{"formula": "LaBiSb2O8", "sg": "C2, #5", "xc": "r²SCAN+rVV10", "formation energy [eV per atom]": -2.11}
{"formula": "Ca2Pd", "sg": "I4/mmm, #139", "xc": "r²SCAN", "phonon-limited resistivity at 300 K along the most conductive direction (r2SCAN) [uOhm cm]": 7.51, "r2SCAN electrical resistivity anisotropy ratio (max/min)": 1.36, "phonon-limited resistivity at 77 K from the Ziman formula (r2SCAN) [uOhm cm]": 1.84, "temperature coefficient of the phonon-limited resistivity at 300 K in r2SCAN [% per K]": 0.347, "τ_Drude (300 K, r2SCAN) [fs]": 30.6, "r2SCAN plasma frequency [eV]": 4.19}
{"formula": "wurtzite BP", "sg": "P63mc", "measured": "BP (F-43m): thermal conductivity = 350 W/(m K) (300 K); BP (cubic, F-43m): thermal conductivity = 500 W/(m K) (298 K); BP (zincblende, F-43m): thermal conductivity = 4.6 W/(cm K)", "xc": "GGA-PBEsol", "orientation-averaged phonon thermal conductivity at 300 K [W/m-K]": 440.8, "basal-plane (⊥ c) lattice thermal conductivity at T = 300 K [W/m-K]": 474.8, "c-axis lattice thermal conductivity at 300 K [W/m-K]": 373.0, "κl,avg (300 K, no isotope scattering) [W/m-K]": 481.8}
{"formula": "Ca2SBr2", "sg": "P-3m1, #164", "xc": "DD-RSH-CAM with spin-orbit coupling", "calculated VBM–CBM gap [eV]": 5.82}
{"formula": "TlMgCl3", "sg": "Pm-3m", "xc": "r²SCAN", "formation energy [eV per atom]": -1.78}
{"formula": "Li2CeSe3", "sg": "Cmmm, #65", "xc": "r²SCAN+rVV10", "total magnetic moment per atom [Bohr magnetons per atom]": 0.00}
{"formula": "TaRhAl2", "sg": "P4/mmm", "xc": "r²SCAN", "lowest q = 0 optical phonon frequency ν_opt (minus sign if imaginary) [cm⁻¹]": 110.8}
{"formula": "InGa2AlAs4", "sg": "P-4m2, #115", "case": "on the lattice of InGa2AlP4", "xc": "GLLB-SC", "calculated minimum direct energy gap [eV]": 1.780}